Computed values

tetragonal lanthanum iron ruthenium phosphide (LaFeRuP2) [I-4m2]
functional: r²SCAN
elastic constant (C11): 259 GPa
elastic constant (C12): 87.3 GPa
elastic constant (C13): 69.4 GPa
elastic constant (C33): 95.3 GPa
elastic constant (C44): 53.9 GPa
elastic constant (C66): 110 GPa

orthorhombic silver vanadium telluride (Ag3VTe4) [Pmn21]
functional: r2SCAN+rVV10 shifted to the HSE06 gap
calculated onset above band gap: 0.40 eV
onset of direct absorption at 10 per μm: 1.21 eV
direct absorption at 589 nm: 37 per μm
efficiency of an ideal solar cell 0.5 μm thick by direct absorption: 14.9 %

trigonal zirconium niobium gallium carbide (ZrNbGaC) [P3m1]
functional: MACE-MPA-0 (machine-learned potential)
formation energy: -0.7 eV/atom

monoclinic NaSbS2 [C2/c]
functional: PBE+D3
calculated least direct gap: 0.57 eV
observed: NaSbS2 (alloy, Fm-3m): smallest direct gap = 2.0 eV (film, optical absorption)

rhombohedral ZnAlAsSe [R3m], -1.5% biaxial strain in the (0001) plane
functional: evGW0@PBEsol
calculated band gap: 2.6 eV

Ag2Se [C2/m]
functional: r²SCAN
formation energy: -0.1 eV/atom
observed: Ag2Se (P212121): formation enthalpy = -9 kcal/mol (298 K)

tetragonal molybdenum boride (Mo3B2) [P4/mbm]
functional: r²SCAN
superconducting gap: 1.0 meV
gap spread: 24 %
London penetration depth: 44 nm
coherence length: 71 nm
Sommerfeld coefficient with phonon enhancement: 9.0 mJ/(K² mol of formula units)
states of both spins at Fermi level: 0.46 per eV per atom

Ca2RuSn2 [C2/m]
functional: r²SCAN
permittivity at 633 nm (ε1): 1.7
permittivity at 633 nm (ε2): 14

trigonal strontium arsenide (Sr3As2) [P-3m1]
functional: PBEsol
lowest optical phonon at the zone centre (negative if imaginary): 89.60 cm⁻¹

rhombohedral calcium indium arsenide (CaIn2As2) [R-3m], hole carriers
functional: r2SCAN with spin–orbit coupling
remark: The undoped crystal's own electrons and holes change the coefficient by 10 μV/K or more up to 10¹⁸ per cm³ at 600 K and up to 10¹⁹ at 900 K, and the second set's often at heavier doping and lower temperature too. Those values hang on the gap, and on giving electrons and holes the same relaxation time. r2SCAN usually makes a gap too narrow. HSE06 gives these bands a gap of 0.44 eV
highest power factor over relaxation time (300 K): 3.5 ×10¹⁰ W/(m K² s)
highest power factor over relaxation time (600 K): 8.6 ×10¹⁰ W/(m K² s)
highest power factor over relaxation time (900 K): 14 ×10¹⁰ W/(m K² s)

SrSbO2Cl [Cmcm]
functional: r²SCAN
mean on site force constant (Sr): 95 N/m
mean on site force constant (Sb): 312 N/m
mean on site force constant (O): 179 N/m
mean on site force constant (Cl): 39 N/m

LaZr2Ir2 [I4/mmm], at 3 GPa
functional: PBEsol
volume: 22 Å³/atom

orthorhombic ordered FrAuSe0.5S0.5 [Amm2]
functional: r²SCAN
volume: 37 Å³/atom

orthorhombic ordered KMg0.5Zn0.5P [Ibam]
functional: r²SCAN
energy above hull: 29 meV/atom
cohesive energy: 2.62 eV/atom
density: 2.70 g/cm³

orthorhombic scandium copper silicide (ScCuSi) [Pnma], conduction-band electrons
functional: r2SCAN with spin–orbit coupling
remark: The undoped crystal's own electrons and holes change the coefficient by 10 μV/K or more up to 10²¹ per cm³ at 300 K, up to 10²¹ at 600 K and up to 10²¹ at 900 K, and the second set's often at heavier doping and lower temperature too. Those values, of which some even have their sign reversed, hang on the overlap, and on giving electrons and holes the same relaxation time. r2SCAN can close a real gap. HSE06 gives these bands no gap
Seebeck coefficient at 300 K (doping 1e+18 per cm³): 9 μV/K
Seebeck coefficient at 300 K (doping 1e+19 per cm³): 9 μV/K
Seebeck coefficient at 300 K (doping 1e+20 per cm³): 8 μV/K
Seebeck coefficient at 300 K (doping 1e+21 per cm³): -1 μV/K

Sc6Sn2CN [P4/mmm]
functional: r²SCAN
interband ε2 (0.5 eV): 2.3
interband ε2 (0.75 eV): 2.2
interband ε2 (1 eV): 14
interband ε2 (1.25 eV): 28
interband ε2 (1.5 eV): 17
interband ε2 (2 eV): 10

orthorhombic rubidium hafnium sulfide (Rb2HfS3) [Pnma]
functional: r²SCAN
magnetic moment: 0.0 μB/atom

tetragonal titanium niobium antimonide (TiNb5Sb2) [P-4m2]
functional: r²SCAN
states at the Fermi level per eV per atom of its element (Ti 3d): 1.51
states at the Fermi level per eV per atom of its element (Nb 4d): 1.06
states at the Fermi level per eV per atom of its element (Sb 5s): 0.020
states at the Fermi level per eV per atom of its element (Sb 5p): 0.12

monoclinic indium gallium zinc oxide (InGaZnO4) [P2/m], gallium-nitrogen pair (Ga_Zn–N_O), an ordered alloy
functional: PBE0
binding energy (positive if they attract) (Ga_Zn(+1) + N_O(0) → Ga_Zn–N_O(+1)): 0.13 eV
binding energy (positive if they attract) (Ga_Zn(+1) + N_O(-1) → Ga_Zn–N_O(0)): 0.87 eV

orthorhombic Ta2NbNi2RuB4 [Pmm2]
functional: PBEsol
formation energy: -0.6 eV/atom

melt-quenched amorphous O66.67Hf33.33, cerium incorporated on the hafnium site (Ce_Hf)
functional: HSE06
remark: this method failed its lab check; a learned potential made the glass; the carrier often lies away from the defect
standard deviation over sites of the transition level above valence band (+1/0): 0.27 eV

hexagonal ordered Mg6ZnIn1.5Ga0.5 [P-6], +1% biaxial strain in the (10-10) plane
functional: PBEsol
density of states within about 0.4 eV of the Fermi level: 0.394 states/eV per atom
energy relative to the unstrained cell: 1.314 meV/atom
mean in-plane stress, positive in tension: 0.863 GPa

BaMgZnGa2 [I-4m2]
functional: MS1
formation energy: -0.3 eV/atom

CuP3O9 [Cc]
functional: HSE06
electronic permittivity: 3.74
refractive index: 1.93
birefringence: 0.164
reflectance below the gap: 0.101
electronic polarisability: 17.4 Å³ per formula unit